| Formula | Symmetry | Case | Theory | Result | lab value |
|---|---|---|---|---|---|
| hexagonal Li<sub>3</sub>P | - | +1% biaxial strain in the (0001) plane | DFT (PBEsol) | a-axis length 4.243 angstrom; lattice parameter c 7.500 angstrom; ρ 1.471 g cm⁻³; mean nearest-neighbour (NN) spacing 2.473 angstrom; d<sub>min</sub>(P–first shell) 2.450 angstrom; longest P bond length in the first coordination shell 2.749 angstrom | unstrained Li3P (Na3As type, P63/mmc): a = 4.273, c = 7.594 Å; unstrained Li3P (hexagonal, P63/mmc): density 1.43 g/cm³ |
| trigonal GaAl<sub>2</sub>As<sub>3</sub> (gallium aluminum arsenide) | P3m1, #156 | - | DFT (PBEsol) | a-axis length 4.014 angstrom; lattice parameter c 9.829 angstrom; ρ 4.218 g cm⁻³; mean nearest-neighbour (NN) spacing 2.457 angstrom | - |
| tetragonal Mo-Ru-Cu compound Mo<sub>2</sub>RuCu | P4mm, #99 | - | r2SCAN meta-GGA | a-axis length 3.182 angstrom; lattice parameter c 5.610 angstrom; ρ 10.43 g cm⁻³; mean nearest-neighbour (NN) spacing 2.627 angstrom | - |
| rock salt LaSb | Fm-3m, #225 | - | DFT (PBEsol) | a-axis length 6.453 angstrom; ρ 6.444 g cm⁻³; mean nearest-neighbour (NN) spacing 3.226 angstrom; d<sub>min</sub>(La–first shell) 3.226 angstrom; longest La bond length in the first coordination shell 3.226 angstrom | a = 6.488 Å (NaCl type) |
| tetragonal BaS<sub>3</sub> (barium sulfide) | P-42<sub>1</sub>m, #113 | -3% biaxial strain in the (110) plane | DFT (PBEsol) | a-axis length 6.752 angstrom; lattice parameter c 3.986 angstrom; ρ 4.272 g cm⁻³; mean nearest-neighbour (NN) spacing 2.340 angstrom; d<sub>min</sub>(Ba–first shell) 3.126 angstrom; longest Ba bond length in the first coordination shell 3.476 angstrom | unstrained BaS3 (P-421m): a = 6.871, c = 4.168 Å (single crystal, X-ray diffraction), density 3.94 g/cm³ (single crystal, X-ray density, X-ray diffraction) |
| MgI<sub>2</sub> (magnesium iodide) | - | ultrathin sheet, two layers, turned 180°, I over I | PBE+D3(BJ) | a-axis length 4.121 angstrom; mean nearest-neighbour (NN) spacing 2.914 angstrom; geometric thickness (center to center of the outermost atoms) 10.88 angstrom; centre-to-centre interlayer spacing 7.518 angstrom | - |
| CdHgSeTe | P3m1 | Al substituting for Cd, 1 in 9 | r2SCAN meta-GGA | a-axis length 4.513 angstrom; lattice parameter c 7.315 angstrom; ⟨d⟩ from the doped site to its 4 NNs 2.588 angstrom; ΔV<sub>atom</sub>/V<sub>atom</sub> -0.338 % | - |
| CdZnS2 | R3m | - | DFT (PBEsol) | a-axis length 3.934 angstrom; lattice parameter c 19.53 angstrom; ρ 4.603 g cm⁻³; mean nearest-neighbour (NN) spacing 2.368 angstrom | - |
| tetragonal CdZn<sub>2</sub>S<sub>3</sub> (cadmium zinc sulfide) | I-4m2, #119 | - | DFT (PBEsol) | a-axis length 3.880 angstrom; lattice parameter c 16.71 angstrom; ρ 4.481 g cm⁻³; mean nearest-neighbour (NN) spacing 2.360 angstrom | - |
| rhombohedral SnSi<sub>3</sub>C<sub>2</sub>Ge<sub>2</sub> | R3m, #160 | P on the C site (next to 4 Si), 12.5% P | DFT (PBEsol) | a-axis length 3.676 angstrom; lattice parameter c 35.86 angstrom; ⟨d⟩ from the doped site to its 4 NNs 2.447 angstrom; ΔV<sub>atom</sub>/V<sub>atom</sub> 3.788 % | - |
| tetragonal NiSi<sub>3</sub>P<sub>4</sub> | I-42m, #121 | -4.5% biaxial strain in the (001) plane | DFT (PBEsol) | a-axis length 4.930 angstrom; lattice parameter c 10.81 angstrom; ρ 3.373 g cm⁻³; mean nearest-neighbour (NN) spacing 2.162 angstrom; d<sub>min</sub>(Si–first shell) 2.226 angstrom; longest Si bond length in the first coordination shell 2.242 angstrom | unstrained NiSi3P4 (I-42m): a = 5.16, c = 10.35 Å |
| inverse trirutile Mn<sub>2</sub>TeO<sub>6</sub> | P4<sub>2</sub>/mnm, #136 | - | PBE+U | a-axis length 4.782 angstrom; lattice parameter c 9.011 angstrom | a = 4.608, c = 9.114 Å (trirutile, powder, X-ray diffraction) |
| tetragonal Ce-Pt-Ga compound CePtGa<sub>3</sub> | I-4m2, #119 | - | DFT (PBEsol) | a-axis length 4.155 angstrom; lattice parameter c 10.61 angstrom; ρ 9.867 g cm⁻³; mean nearest-neighbour (NN) spacing 2.615 angstrom | - |
| D022 Al<sub>3</sub>Hf | - | - | DFT (PBEsol) | a-axis length 3.913 angstrom; lattice parameter c 8.834 angstrom; ρ 6.369 g cm⁻³; mean nearest-neighbour (NN) spacing 2.767 angstrom | a = 3.893, c = 8.925 Å (D022) |
| B2 AlNi | - | - | DFT (PBEsol) | a-axis length 2.863 angstrom; ρ 6.064 g cm⁻³; mean nearest-neighbour (NN) spacing 2.479 angstrom; d<sub>min</sub>(Al–first shell) 2.479 angstrom; longest Al bond length in the first coordination shell 2.479 angstrom | a = 2.88 Å (CsCl type, 298 K), density 5.86 g/cm³ |
| HAlO2 | Pmn21 | +3% biaxial strain in the (001) plane | DFT (PBEsol) | a-axis length 2.922 angstrom; b-axis length 4.309 angstrom; lattice parameter c 4.642 angstrom; ρ 3.409 g cm⁻³; mean nearest-neighbour (NN) spacing 1.369 angstrom; d<sub>min</sub>(Al–first shell) 1.874 angstrom | HAlO2 (Pmn21): a = 2.832, b = 4.224, c = 4.713 Å (diffraction, on the paper's own axes); unstrained HAlO2 (δ, Pmn21): density 3.533 g/cm³ |
| tetragonal Ni<sub>2</sub>B (nickel boride) | I4/mcm, #140 | - | DFT (PBEsol) | a-axis length 4.920 angstrom; lattice parameter c 4.208 angstrom; ρ 8.358 g cm⁻³; mean nearest-neighbour (NN) spacing 2.108 angstrom | a = 4.98, c = 4.24 Å (CuAl2 type (C16)), density 7.9 g/cm³ (298 K) |
| calcite-type GaBO<sub>3</sub> | - | -1% uniaxial strain along [1-100] | DFT (PBEsol) | a-axis length 4.559 angstrom; lattice parameter c 14.22 angstrom; ρ 4.971 g cm⁻³; mean nearest-neighbour (NN) spacing 1.501 angstrom; d<sub>min</sub>(Ga–first shell) 1.984 angstrom; longest Ga bond length in the first coordination shell 2.004 angstrom | unstrained GaBO3 (R-3c): a = 4.566, c = 14.176 Å (100 K, diffraction) |
| trigonal TiS<sub>2</sub> (titanium sulfide) | P-3m1, #164 | +2.4% biaxial strain in the (0001) plane | PBE+D3(BJ) | a-axis length 3.436 angstrom; lattice parameter c 5.461 angstrom; ρ 3.330 g cm⁻³; mean nearest-neighbour (NN) spacing 2.426 angstrom; d<sub>min</sub>(S–first shell) 2.426 angstrom; longest S bond length in the first coordination shell 2.426 angstrom | unstrained TiS2 (C6, P-3m1): density 3.27 g/cm³; unstrained TiS2 (CdI2 type, P-3m1): a = 3.4, c = 5.69 Å |
| Ga2Al3Sb5 | Cm | Ge substituting for Ga (site 1 of 2), 1 in 6 | r2SCAN meta-GGA | a-axis length 7.586 angstrom; b-axis length 4.378 angstrom; lattice parameter c 17.96 angstrom; ⟨d⟩ from the doped site to its 4 NNs 2.729 angstrom; ΔV<sub>atom</sub>/V<sub>atom</sub> 0.860 % | - |
| rock salt TiC | Fm-3m, #225 | - | DFT (PBEsol) | a-axis length 4.292 angstrom; ρ 5.029 g cm⁻³; mean nearest-neighbour (NN) spacing 2.146 angstrom; avg. distance from Ti to its 6 NNs 2.146 angstrom | a = 4.324 Å (X-ray diffraction), density 4.938 g/cm³ (NaCl type, theoretical (from lattice)) |
| rhombohedral Co-Ni-Al compound CoNi<sub>3</sub>Al<sub>4</sub> | R-3m, #166 | - | DFT (PBEsol) | a-axis length 4.034 angstrom; lattice parameter c 19.80 angstrom; ρ 6.122 g cm⁻³; mean nearest-neighbour (NN) spacing 2.456 angstrom; d<sub>min</sub>(Co–first shell) 2.468 angstrom; longest Co bond length in the first coordination shell 2.469 angstrom | - |
| rock-salt BaSe | Fm-3m | -1% uniaxial strain along [111] | DFT (PBEsol) | a-axis length 6.558 angstrom; ρ 5.094 g cm⁻³; mean nearest-neighbour (NN) spacing 3.279 angstrom; d<sub>min</sub>(Ba–first shell) 3.279 angstrom; longest Ba bond length in the first coordination shell 3.279 angstrom; average transverse strain 0.332 % | unstrained BaSe (cubic, Fm-3m): a = 6.6 Å (298 K), density 5.02 g/cm³ (298 K) |
| GaBAs2 | R3m | -1.5% biaxial strain in the (0001) plane | r2SCAN meta-GGA | a-axis length 3.641 angstrom; lattice parameter c 18.49 angstrom; ρ 5.405 g cm⁻³; mean nearest-neighbour (NN) spacing 2.168 angstrom; d<sub>min</sub>(As–first shell) 2.069 angstrom; longest As bond length in the first coordination shell 2.433 angstrom | - |